Simulation summary

* C10H2CuF12O4 (space group P-1, No. 2), at 3 GPa: r2SCAN+D3(BJ) (remark: doubtful: two programs disagree under rVV10) lattice constant b 5.685 Å, change in volume -14.67 %; vs experimental value: C10H2CuF12O4 (P-1): a = 5.53, b = 6.038, c = 11.266 Å (248 K, X-ray diffraction, on the paper's own axes)
* CO2 (space group Pnma, No. 62), at 3 GPa: HSE06+D3 lattice constant b 4.897 Å, lattice constant c 3.509 Å, density 1.974 g/cm³, mean distance to the nearest neighbour 1.161 Å, shortest distance from O to its first shell of neighbours 1.161 Å, longest distance from O to its first shell of neighbours 1.161 Å; vs experimental value: CO2 (solid, Pa-3) at ambient pressure: density = 1.562 g/cm³ (194.65 K, dry ice)